- ordered Rb$_{1.5}$Na$_{0.5}$O in Ibam: r2SCAN+rVV10 bulk modulus K 30 GPa
- IrPS in P2$_{1}$/c: r2SCAN bulk modulus K 204 GPa
- ScLuP$_{2}$O$_{8}$ in I$\bar{4}$m2: PBE bulk modulus K 143 GPa
- Mo$_{2}$Ta in P$\bar{3}$m1: r2SCAN bulk modulus K 250 GPa
- Bi$_{3}$Ba in Pm$\bar{3}$m: PET-OMAD-S (machine-learned potential) bulk modulus K 45 GPa
- VZn3 in Pm-3m, at 8 GPa: PBEsol bulk modulus K 172 GPa
- Sn$_{2}$Cu$_{2}$La in P4/nmm: r2SCAN bulk modulus K 83 GPa
- YCu in Pm-3m: MACE-MPA-0 (machine-learned potential) bulk modulus K 71 GPa; vs experiment: bulk modulus = 70.5 GPa (single crystal, from single-crystal elastic constants)